First-principles data

## RbFeInCl6 (C2)
r2SCAN+U+rVV10 results
site moments (Fe): 3.62 μB

## C28H28N2Ni2O14 (P-1)
r2SCAN+rVV10 results
quadrupole coupling size (Ni): 6.20 MHz
highest NQR line (Ni): 3.27 MHz

## cubic CaSe(100) on top of half-Heusler TaRuSb(110)
r2SCAN+rVV10 with HSE06 band edges results
valence offset (film less substrate): -1.55 eV
conduction offset (film less substrate): 0.0488 eV

## Ni3Pd (P63/mmc)
r²SCAN results
magnetic moment: 0.6 μB/atom
observed: Ni0.75Pd0.25 (alloy, Fm-3m): saturation moment per atom = 0.59 μB

## ZrTi2Te4 (C2/m)
r2SCAN+rVV10 results
states at the Fermi level per eV per atom of its element (Zr 4d): 0.91
states at the Fermi level per eV per atom of its element (Ti 3d): 0.88
states at the Fermi level per eV per atom of its element (Te 5s): 0.006
states at the Fermi level per eV per atom of its element (Te 5p): 0.073

## Rb2RuOs3O12 (R-3m)
r²SCAN results
computed band gap: 0.0 eV

## BaSn2Sb2 (R-3m)
r2SCAN+rVV10 results
density: 6.05 g/cm³
energy above competing phases: 2 meV/atom
cohesive energy: 3.49 eV/atom
states at Fermi level: 0.01 per eV per atom

## BaCr2P2 (I4/mmm)
r²SCAN results
remark: With all its spins parallel, the crystal lies 129 meV per spin above this order in r2SCAN, which is far more than in the model. So its spins don't follow the model, and none of these values can be relied on
mean spins with what they induce (Cr): 2.99 μB

## TbSF (P4/nmm)
r²SCAN results
rms displacement along one axis at 0 K (Tb): 0.032 Å
rms displacement along one axis at 0 K (S): 0.047 Å
rms displacement along one axis at 0 K (F): 0.059 Å

## Ce2Ru3Ge5 (Ibam)
r²SCAN results
volume: 18 Å³/atom

## NaAg2CuCl6 (P1)
r2SCAN+U results
field gradient Vzz (Na): -0.47 ×10²¹ V/m²
field gradient's asymmetry (Na): 0.38
quadrupole coupling size (Na): 1.18 MHz
highest NQR line (Na): 0.605 MHz
field gradient Vzz (Cu): -13.7 ×10²¹ V/m²
field gradient's asymmetry (Cu): 0.02

## Cs2LiTlCl6 (Fm-3m)
HSE06+BSE results
binding energy of the lowest direct exciton: 0.970 eV